Ca2S2O7 (P-1) by r2SCANh -> average volume per atom 13 A^3/atom
SnAu4Sb3 (Imm2) by r²SCAN -> average volume per atom 24 A^3/atom
NaSr2GdTe4 (Cmmm) by r²SCAN -> average volume per atom 35 A^3/atom
fcc iridium (Fm-3m) by LDA -> average volume per atom 14 A^3/atom [observed: volume 14.15 Å³/atom (diffraction)]
NaTeO2Cl (Cmcm) by r2SCAN+U -> average volume per atom 17 A^3/atom
Tl3Ta3O12B2 (P-62m) by r²SCAN -> average volume per atom 13 A^3/atom
HfTaC (R3m) by r²SCAN -> average volume per atom 15 A^3/atom
Hf3Ir3BeSi2 (P-62m) by r²SCAN -> average volume per atom 15 A^3/atom
TmAl3(BO3)4 (R32) by r²SCAN -> average volume per atom 9 A^3/atom [observed: volume 8.96 Å³/atom (293 K, diffraction)]
CrBaPF (P4/nmm) by r²SCAN -> average volume per atom 21 A^3/atom
PtS (P42/mmc), -2% biaxial strain in the (001) plane by GFN1-xTB (tight binding) (remark: doubtful: it relaxed to a cell whose proportions differ from the given one's by over 8%) -> average volume per atom 18 A^3/atom [observed: unstrained PtS (P42/mmc): volume 18.36 Å³/atom (diffraction)]
SBrCl3 (Pc) by r2SCAN+rVV10 -> average volume per atom 27 A^3/atom
CeCo2Ni2Si (Cmmm) by r²SCAN -> average volume per atom 14 A^3/atom
RhIr2 (I4/mmm) by GGA-PBE -> average volume per atom 14 A^3/atom
LuMgNi2As2 (P63/mmc) by r²SCAN -> average volume per atom 16 A^3/atom
AlBaGeH (P3m1), -1.6% uniaxial strain along [0001] by GGA-PBEsol -> average volume per atom 20 A^3/atom [observed: unstrained AlBaGeH (P3m1): volume 21.32 Å³/atom (300 K, diffraction)]